DFT results

trigonal La9Co2In3 (P-3m1, No. 164); r2SCAN; formation enthalpy: -0.33 eV/atom
Heusler Ni2TiGa (Fm-3m); HSE06; formation enthalpy: -0.56 eV/atom [measured: formation enthalpy = -170 kJ/mol (298 K, direct reaction calorimetry)]
trigonal CuScS2 (P3m1, No. 156); r2SCANh; formation enthalpy: -1.55 eV/atom
rhombohedral Ca2YBiO6 (R3, No. 146); r2SCAN; formation enthalpy: -2.66 eV/atom